First-principles data

* 1T-NbTe2, ε_[11-20] = +0.75%, uniaxial: r2SCAN+D3(BJ) (remark: without LO-TO splitting) highest Γ-point phonon frequency 263 1/cm; vs measured: unstrained NbTe2 (monoclinic distorted 1T, C2/m): highest zone-centre phonon = 254.1 cm⁻¹ (Raman spectroscopy)
* Ba2YGaS5 (Cmc21): r2SCAN+rVV10 (remark: without LO-TO splitting) highest Γ-point phonon frequency 392 1/cm